Calculated properties

Compound, Symmetry, System, Method, Result, experimental value
P63/mmc LiO(0001) on Fm-3m Li2O(111), -, -, r²SCAN+rVV10, work of interfacial separation 1.11 J/m^2; minimum interfacial distance 1.85 Å; interface dipole Δ -0.67 eV, -
CoAl2Cr3S8, No. 160, -, r²SCAN and HSE06, "wavenumber ν̃ of the most intense IR line 413 cm-1; integrated intensity of the strongest infrared absorption band 1466 km/mol; total IR intensity 5673 km/mol; ωLO,max 456 cm-1", -
Ca3Al2As4, No. 15, interstitial Al (Al(i)), r²SCAN with HSE06 band edges, emission FWHM at 300 K for hole capture in charge state +1 0.31 eV, -
Ba2TaO3N, No. 63, -, DFT (r2SCAN), electron density-of-states effective mass 1.1 m₀; effective density of states in the conduction band at 300 K 3e+19 cm⁻³; energy separation between the two lowest conduction bands 0.98 eV; effective mass of a hole (m*h) 0.58 m₀; effective hole mass for density of states calculations 1.8 m₀; valence-band effective DOS at 300 K 5.9e+19 cm⁻³, -
AgMnF4, No. 14, -, r²SCAN+U, B0 60 GPa, -
Co2FeSi, P42/mmc, -, optB88-vdW, density of states N(E) averaged over approximately EF ± 0.4 eV 0.819 states/eV per atom; spin polarization near EF -47.34 %; largest single-site spin moment (m_max) 2.674 Bohr magnetons, "Co2FeSi (L2_1 full Heusler, Fm-3m): ordered moment = 2.6 μB (for Fe, 300 K, XMCD at L2)"
NaBa3SbO6, R-3c, -, r²SCAN shifted to the HSE06 gap, ordinary-ray index of refraction at a wavelength of 589 nm 1.91; refractive index along the c axis at 589 nm 1.90, -
FeRh2Zn, No. 123, -, DFT (r2SCAN), intraband plasma frequency 5.14 eV; Fermi velocity vF (rms) 8.02 ×10⁵ m/s; ρλ 16.1 ×10⁻¹⁶ Ω m²; minimum plasma energy ħω_p 4.21 eV; maximum plasma frequency 5.54 eV; product of resistivity and electron mean free path along the most favourable axis 13.6 ×10⁻¹⁶ Ω m², -
PaFe4P12, Im-3, -, DFT (r2SCAN), valence-band effective DOS at 300 K 5.3e+19 cm⁻³; VB1–VB2 splitting in the spin channel of the VBM 1.01 eV; energy distance to the opposite-spin VBM 0.73 eV, -
Sr2ScCrO6, No. 12, -, r²SCAN+U, me* 1.40 m₀, -
CdCN2 (cadmium cyanamide), No. 166, "N-on-Cd antisite (N(Cd)), in equilibrium with the host's decomposition products", r²SCAN with HSE06 band edges, E_form (EF at midgap) 3.38 eV, -
(11-20) CaPd2Cu3 surface, No. 191, -, DFT (r2SCAN), surface energy γ 1.42 J/m^2, -